| Crystal | Space group | System | observed | Method | Remark | Calculated E_gap [eV] |
|---|---|---|---|---|---|---|
| Li2CeSbSe4 | I-4m2 | - | - | HSE06 | - | 0.14 |
| SnRbSeS₂ | P-1 | - | - | HSE06 | - | 2.17 |
| PtCd15Ge8Si8P32 | P-4 | - | - | r2SCANh | - | 0.87 |
| Mg₂P₃Br | C2/c | - | - | HSE06 | - | 2.45 |
| AgAlTe2 | I-42d | -1.6% biaxial strain in the (110) plane | unstrained AgAlTe2 (I-42d): band gap = 2.3 eV | HSE06 | - | 2.12 |
| Tl₃NaBr₄ | Cmmm | +3% axial strain in the [010] direction | - | r2SCAN0+SOC | doubtful: the k-points may have missed a band edge, or a crossing of bands | 3.42 |
| MgSiB₂O₆ | R-3 | - | - | HSE06 | - | 7.80 |
| C₆H₄AgN₃O₃ | P-1 | - | - | r2SCAN+rVV10 | - | 2.12 |